When delafossite CuGaO2 (R-3m, No. 166) is calculated with HSE06 hybrid DFT, the calculated minimum vertical gap between the valence and conduction bands is 3.82 eV. In experiments on CuGaO2 (Pna21), the band gap is 1.47 eV (powder, diffuse reflectance absorption edge).
When YMnNiC2 (I-4m2, No. 119) is calculated with r2SCAN meta-GGA, the real part of the dielectric constant at a wavelength of 633 nm is 3.2 and the imaginary permittivity ε″ at 633 nm is 18.
We ran r2SCAN meta-GGA on a neutral W vacancy in W2As3 (C2/m) (site 4i at 0.25 0 0.13, W-rich) and found that its formation energy of the unrelaxed defect is 2.06 eV and its change in net magnetic moment is 0.0 μB.
We ran r2SCAN+rVV10 on GaP (110) on top of GaSb (110) and found that its work of separation (WoS) is 0.750 J/m^2, its shortest nearest-neighbor distance across the interface is 2.39 Å and its interface dipole (ID) is 0.403 eV.
We ran r2SCAN with HSE06's shift on GeSbSeS glass (atomic ratio Ge:Sb:Se:S = 22:20:19:39) (remark: a learned potential made the glass; this method failed a lab check: Tauc gap, between like materials) and found that its calculated Tauc band gap is 1.543 eV.
We ran r2SCAN+rVV10 on ScNiBi (110) on top of ZrS3 (001) and found that its work of separation (WoS) is 1.16 J/m^2, its shortest nearest-neighbor distance across the interface is 2.19 Å and its interface dipole (ID) is -1.05 eV.
When La3Cu2In (P4/mmm, No. 123) is calculated with r2SCAN meta-GGA, the mean Bader atomic volume of lanthanum is 24.9 Å3, the mean Bader atomic volume of copper is 24.8 Å3 and the mean Bader atomic volume of indium is 34.3 Å3.
We ran HSE06 hybrid DFT on Ba on Cs's site in CsSbPo2 (P21/c) and found that its charge-state transition level (+/0) referenced to the VBM is 0.75 eV and its charge-state transition level (+/0) under the CBM is 0.00 eV.
We ran r2SCAN meta-GGA on MgRuZn6 (C2/m, No. 12) and found that its mean Bader atomic volume of magnesium is 5.5 Å3, its mean Bader atomic volume of ruthenium is 20.3 Å3 and its mean Bader atomic volume of zinc is 14.7 Å3.
When AlGeTe (R-3m) is calculated with r2SCAN meta-GGA, the compression modulus is 23 GPa.
We ran r2SCAN with HSE06 band edges on a sulfur-on-selenium antisite defect (S(Se)) in GaPSeS3 (P1, No. 1) and found that its unpaired-electron count n_unp at a net charge of +1 is 1 and its unpaired-electron count n_unp at a net charge of 0 is 0.00.
When SrSO4 (P2_1/c, No. 14) is calculated with r2SCAN meta-GGA, the me*[010] is 0.48 m₀, the me* at 15° from a is 0.49 m₀ and the me* at 15° from the ab-plane normal is 0.51 m₀.
When P63/mmc Mg(10-11) on P4/nmm TaMoN(001) is calculated with r2SCAN+rVV10, the work of separation (WoS) is 1.70 J/m^2, the shortest nearest-neighbor distance across the interface is 2.15 Å and the work function difference (Mg minus TaMoN) is 1.12 eV.
When Rb2Mg3CdF12 (R-3m, No. 166) is calculated with r2SCAN meta-GGA, the EFG Vzz (Rb) is 0.72 ×10²¹ V/m², the electric field gradient asymmetry η at the rubidium nucleus is 0.00, the absolute value of eQV_zz/h at the rubidium nucleus is 2.31 MHz, the highest pure quadrupole resonance frequency of rubidium is 1.16 MHz, the EFG Vzz (Mg) is 1.71 ×10²¹ V/m² and the electric field gradient asymmetry η at the magnesium nucleus is 0.35.
When Sc6Ni5Pd (Cmmm, No. 65) is calculated with r2SCAN meta-GGA, the interband ε2 at 3 eV is 11 and the interband ε2 at 5 eV is 10.
When a neutral fluorine interstitial (F(i)) in HfTiSnS6 (Cm, No. 8) (27-atom simulation cell, with respect to the elemental phases) is calculated with DFT-LDA (remark: doubtful: it includes the strain energy of another functional's geometry), the energy of formation is -2.76 eV.
We ran GGA-PBEsol on Au2Ga (Cmc2_1, No. 36) and found that its volume is 16.8 Å^3/atom. When Au2Ga (Cmc21) is measured, the volume is 16.81 Å³/atom (diffraction).
We ran r2SCAN meta-GGA on Sr2AuZn2 (Amm2) and found that its interband ε2 at 3 eV is 7.5 and its interband ε2 at 5 eV is 3.6.
When holes in Ba2ZnBiSb (Cmc21) is calculated with HSE06 with spin–orbit coupling, the absolute Seebeck coefficient S(T = 600 K) at doping level N = 1e+18 cm⁻³ is 152 uV/K, the absolute Seebeck coefficient S(T = 600 K) at doping level N = 1e+19 cm⁻³ is 262 uV/K and the absolute Seebeck coefficient S(T = 600 K) at doping level N = 1e+20 cm⁻³ is 125 uV/K.
When Pb5Se4Te (R-3m) (at 8 GPa) is calculated with PET-MAD-S 1.6 (machine-learned potential) (remark: without LO-TO splitting), the highest Γ-point phonon frequency is 181 cm^-1.
We ran MACE-MPA-0 (machine-learned potential) on Si6SnC2Ge3 (Fmm2, No. 42) and found that its shear modulus (VRH average) is 21.21 GPa, its VRH-averaged elastic modulus E is 57.60 GPa, its ω_max(Γ) of the simulation cell is 521.3 cm^-1, its ΔH_mix relative to Si2CGe (Fmm2) and Si2SnGe (Fmm2) is 12.73 meV per atom, its Poisson's ratio (Hill) is 0.358 and its longitudinal acoustic velocity (polycrystalline average) is 4.918 km s⁻¹.
When a calcium-on-tin antisite defect (Ca(Sn)) in CaSn(BO3)2 (R-3, No. 148) is calculated with r2SCAN with HSE06 band edges (remark: further charges may be stable), the 0–0 transition energy for electron capture starting from charge state -1 is 3.36 eV, the Franck–Condon relaxation energy on electron trapping by the -1 charge state is 1.25 eV, the average vibrational quantum for electron capture by a centre of charge -1 is 91 meV, the lower bound on the Huang–Rhys factor S for electron capture in charge state -1 is 13.7, the classical CC-diagram barrier to nonradiative electron trapping by a defect of charge -1 is 0.88 eV and the photoluminescence peak energy for radiative recombination of a conduction-band electron with the defect in charge state -1 is 2.10 eV.
When p-type transport in NiSiTe (Pca2_1, No. 29) is calculated with HSE06 with spin–orbit coupling, the absolute Seebeck coefficient S(T = 600 K) at doping level N = 1e+18 cm⁻³ is 62 uV/K, the absolute Seebeck coefficient S(T = 600 K) at doping level N = 1e+19 cm⁻³ is 62 uV/K, the absolute Seebeck coefficient S(T = 600 K) at doping level N = 1e+20 cm⁻³ is 68 uV/K and the absolute Seebeck coefficient S(T = 600 K) at doping level N = 1e+21 cm⁻³ is 72 uV/K.
When Hf2TiO3 (P-62m, No. 189) is calculated with r2SCAN meta-GGA, the formation enthalpy is -2.78 eV atom⁻¹.
We ran r2SCAN+rVV10 on a bilayer of CdSeO3(H2O) and found that its reversible work of separation per unit interface area is 0.242 J/m^2, its shear stiffness per unit area is 19.7 GPa/nm and its gap between the layers' outermost nuclei is 2.289 Å.
When substitutional selenium on the phosphorus site (Se(P)) in Ca3Si8P14 (P2_1/c, No. 14) (lattice site 4e (0.41, 0.1, 0.29), growth environment where the defect forms most readily) is calculated with r2SCAN with HSE06 band edges, the E_f(q = +1, EF = E_VBM) is 0.89 eV, the E_f(q = 0, EF = E_VBM) is 1.93 eV and the E_f(q = -1, EF = E_VBM) is 3.07 eV.
We ran r2SCAN+rVV10 on FeTa2TeS5 (Cm, No. 8) and found that its volume is 20.6 Å^3/atom.
When a tellurium vacancy (V(Te)) in Ge2As2Te5 (P-3m1, No. 164) (Wyckoff position 2d (1/3, 2/3, 0.41)) is calculated with DD-RSH-CAM (remark: further charges may be stable), the charge-state transition level (2+/+) referenced to the VBM is 0.11 eV and the charge-state transition level (2+/+) under the CBM is 0.22 eV.
We ran r2SCAN+U on CuReO4 (P2_1/c, No. 14) and found that its formation enthalpy is -1.50 eV atom⁻¹.
When Sc2Si3 (Fdd2, No. 43) is calculated with r2SCAN meta-GGA, the compression modulus is 108 GPa.
When γ′-Co4N (+2% [111] uniaxial strain) is calculated with GGA-PBEsol (remark: without LO-TO splitting), the highest Γ-point phonon frequency is 649 cm^-1.
We ran r2SCAN+U on CaTiF5 (P21/c) and found that its formation enthalpy is -3.92 eV atom⁻¹.